CaRhAs (space group P-6m2)
functional: PBEsol
formation energy: -0.81 eV per atom

LaPtSi (space group I41md)
functional: r2SCAN
remark: metallic, and in good metals electrons carry most of the heat
bulk over shear modulus: 2.92
longitudinal sound speed: 4.31 km/s
transverse sound speed: 2.09 km/s
mean sound speed: 2.35 km/s
Debye temperature: 248 K
minimum lattice thermal conductivity: 0.60 W/(m K)
experiment: Debye temperature = 250 K (tetragonal, ordered derivative of alpha-ThSi2 type, ceramic, calorimetric, specific heat)

Ba4ZnTiTa2O12 (space group P4/mmm)
functional: r2SCAN
electron mass (in the ab plane): 0.43 m_e

Fe4Ir2InSi (space group P-4m2)
functional: r2SCAN
plasma frequency: 4.12 eV
rms Fermi velocity: 4.03 ×10⁵ m/s
resistivity times mean free path: 13.6 ×10⁻¹⁶ Ω m²
lowest plasma frequency: 4.10 eV
highest plasma frequency: 4.13 eV
resistivity times mean free path along best axis: 12.7 ×10⁻¹⁶ Ω m²

PdSeO3 (palladium selenite) (space group C2/m), Li_{i} center, in equilibrium with the competing phases the host would decompose into
functional: r2SCAN+rVV10 with HSE06 band edges
remark: further charges may be stable
formation energy with Fermi level at valence band top (charge +1): 0.16 eV

SrMgPdGa (space group R3m)
functional: r2SCAN
electrons per atom (filled shells, Pd 4d): 9.6
band centre from the Fermi level (filled shells, Pd 4d): -3.06 eV
electrons per atom (filled shells, Ga 4s): 1.6
band centre from the Fermi level (filled shells, Ga 4s): -6.17 eV
electrons per atom (filled shells, Ga 4p): 3.1
band centre from the Fermi level (filled shells, Ga 4p): -1.92 eV

Mg2Ti3O8 (space group P63mc), interstitial Ti, in the growth that favours it most
functional: r2SCAN with HSE06 band edges
remark: further charges may be stable
formation energy with Fermi level at valence band top (charge +4): -15.04 eV
formation energy with Fermi level at valence band top (charge +2): -6.96 eV

Cu5CrCl12 (space group C2/m)
functional: r2SCAN+U+rVV10
formation energy: -0.88 eV per atom

CeAuBi2 (space group P4/nmm)
functional: r2SCAN+rVV10
sizes of spin moments (with spin-orbit coupling, Ce): 1.00 μB

HfAuIn (space group F-43m)
functional: r2SCAN
mean electron effective mass: 0.36 electron masses

In7NP3As3 (space group R3m)
functional: optB86b-vdW
calculated band gap: 0.00 eV

LuCoC (space group P42/mmc)
functional: PBEsol
remark: the magnetic order is undecided
net magnetic moment: 0.00 μB per atom